First-principles data

* Ca2RuF8 (C2/m): r²SCAN and HSE06 electronic permittivity 2.36, ionic permittivity 4.10, refractive index 1.54, birefringence 0.055, reflectance below the gap 0.045, electronic polarisability 11.0 Å³ per formula unit
* palladium metaarsenate (Pmna): r²SCAN electronic permittivity 3.55, ionic permittivity 2.24, refractive index 1.88, birefringence 0.311, reflectance below the gap 0.094, electronic polarisability 14.7 Å³ per formula unit
* TaVO5 (P21/c): HSE electronic permittivity 4.04, refractive index 2.01, birefringence 0.031, reflectance below the gap 0.113, electronic polarisability 13.7 Å³ per formula unit
* KDyP4O12 (C2/c): HSE electronic permittivity 2.54, refractive index 1.59, birefringence 0.008, reflectance below the gap 0.052, electronic polarisability 18.9 Å³ per formula unit
* KVOF4 (P21/c): HSE electronic permittivity 2.27, refractive index 1.51, birefringence 0.029, reflectance below the gap 0.041, electronic polarisability 7.15 Å³ per formula unit
* BiRuO4 (Cmcm): HSE electronic permittivity 10.4, refractive index 3.22, birefringence 0.636, reflectance below the gap 0.276, electronic polarisability 14.1 Å³ per formula unit
* aluminum phosphate (C2): HSE electronic permittivity 2.00, refractive index 1.41, birefringence 0.008, reflectance below the gap 0.029, electronic polarisability 5.77 Å³ per formula unit; vs lab value: AlPO4 (P3221): electronic permittivity 2.32 (in the basal plane, optical value quoted from Weber's handbook); AlPO4 (berlinite, hexagonal, P3121): refractive index 1.529 (at 589 nm)
* BiVO3 (P21/c): r²SCAN+U and HSE06 electronic permittivity 6.48, refractive index 2.55, birefringence 0.058, reflectance below the gap 0.190, electronic polarisability 9.27 Å³ per formula unit, highest polar longitudinal frequency 652 cm-1
* Bi3SbO7 (P-1): HSE electronic permittivity 5.02, refractive index 2.24, birefringence 0.129, reflectance below the gap 0.146, electronic polarisability 22.6 Å³ per formula unit
* Bi2ZnF8 (C2/m): HSE electronic permittivity 2.80, refractive index 1.67, birefringence 0.037, reflectance below the gap 0.063, electronic polarisability 14.2 Å³ per formula unit
* Au3InTiTe4 (P-43m): r²SCAN and r²SCAN+rVV10 electronic permittivity 12.7, ionic permittivity 2.71, refractive index 3.57, birefringence 0.000, reflectance below the gap 0.316, electronic polarisability 52.9 Å³ per formula unit
* La2CrO2Se2 (P-1): r²SCAN and HSE06 electronic permittivity 6.26, ionic permittivity 14.2, refractive index 2.50, birefringence 0.227, reflectance below the gap 0.184, electronic polarisability 21.5 Å³ per formula unit
* InCr(BF4)F2 (P1): r²SCAN+U and HSE06 electronic permittivity 2.42, ionic permittivity 3.17, refractive index 1.55, birefringence 0.161, reflectance below the gap 0.047, electronic polarisability 11.3 Å³ per formula unit
* ZnNi2IrO6 (R3): HSE electronic permittivity 10.3, refractive index 3.21, birefringence 0.270, reflectance below the gap 0.275, electronic polarisability 18.4 Å³ per formula unit
* ScInTeO6 (P-31c): r²SCAN electronic permittivity 4.12, ionic permittivity 8.91, refractive index 2.03, birefringence 0.141, reflectance below the gap 0.115, electronic polarisability 13.2 Å³ per formula unit
* ZnAuF5 (P-1): r²SCAN electronic permittivity 2.90, ionic permittivity 2.94, refractive index 1.70, birefringence 0.296, reflectance below the gap 0.068, electronic polarisability 9.02 Å³ per formula unit
* groatite (NaCaMn2(HPO4)2(PO4)): HSE electronic permittivity 2.67, refractive index 1.63, birefringence 0.041, reflectance below the gap 0.058, electronic polarisability 20.2 Å³ per formula unit
* Ba2MoO5 (I4mm): HSE electronic permittivity 3.29, refractive index 1.81, birefringence 0.087, reflectance below the gap 0.084, electronic polarisability 15.2 Å³ per formula unit
* YBiO4 (P21/c): r²SCAN electronic permittivity 5.37, ionic permittivity 13.5, refractive index 2.32, birefringence 0.126, reflectance below the gap 0.158, electronic polarisability 11.4 Å³ per formula unit
* Ca2IrO4 (Pbca): PBEsol+U electronic permittivity 15.1, ionic permittivity 8.80, refractive index 3.89, birefringence 1.987, reflectance below the gap 0.349, electronic polarisability 17.2 Å³ per formula unit
* lithium manganese borate (P-6): HSE electronic permittivity 2.96, refractive index 1.72, birefringence 0.049, reflectance below the gap 0.070, electronic polarisability 5.70 Å³ per formula unit
* CsPO2F2 (Pnma): HSE electronic permittivity 2.06, refractive index 1.44, birefringence 0.044, reflectance below the gap 0.032, electronic polarisability 7.16 Å³ per formula unit
* La2N2Te (C2/c): r²SCAN electronic permittivity 9.34, ionic permittivity 15.7, refractive index 3.06, birefringence 0.155, reflectance below the gap 0.257, electronic polarisability 19.3 Å³ per formula unit
* yttrium zirconate (Fd-3m): r²SCAN electronic permittivity 4.37, ionic permittivity 35.9, refractive index 2.09, birefringence 0.000, reflectance below the gap 0.124, electronic polarisability 18.2 Å³ per formula unit
* ZnFeVO4 (C2/m): HSE electronic permittivity 4.89, refractive index 2.21, birefringence 0.052, reflectance below the gap 0.142, electronic polarisability 10.1 Å³ per formula unit
* lead titanate (P21/m): r²SCAN electronic permittivity 5.02, ionic permittivity 20.7, refractive index 2.24, birefringence 0.126, reflectance below the gap 0.146, electronic polarisability 10.4 Å³ per formula unit; vs lab value: PbTiO3 (P4mm): electronic permittivity 6.25; PbTiO3 (tetragonal, P4mm): refractive index 2.75 (at 589 nm)
* NiTiTaO6 (P42nm): HSE electronic permittivity 6.16, refractive index 2.48, birefringence 0.373, reflectance below the gap 0.181, electronic polarisability 14.4 Å³ per formula unit
* La3ScS6 (Pnnm): HSE electronic permittivity 6.62, refractive index 2.57, birefringence 0.033, reflectance below the gap 0.194, electronic polarisability 36.9 Å³ per formula unit
* strontium fluoroberyllate (P21/c): r²SCAN electronic permittivity 2.10, ionic permittivity 5.17, refractive index 1.45, birefringence 0.010, reflectance below the gap 0.034, electronic polarisability 4.73 Å³ per formula unit
* Ba2YScS5 (Cmc21): HSE electronic permittivity 5.18, refractive index 2.28, birefringence 0.096, reflectance below the gap 0.152, electronic polarisability 32.5 Å³ per formula unit
* lead sulfate (Pnma): r²SCAN (remark: has imaginary modes) electronic permittivity 3.33, refractive index 1.82, birefringence 0.031, reflectance below the gap 0.085, electronic polarisability 9.14 Å³ per formula unit, highest polar longitudinal frequency 1247 cm-1; vs lab value: refractive index 1.89 (anglesite, at 589 nm), size of the birefringence 0.017 (anglesite, at 589 nm, gamma minus alpha)
* Ca3WO6 (P21/c): HSE electronic permittivity 3.82, refractive index 1.95, birefringence 0.034, reflectance below the gap 0.104, electronic polarisability 14.8 Å³ per formula unit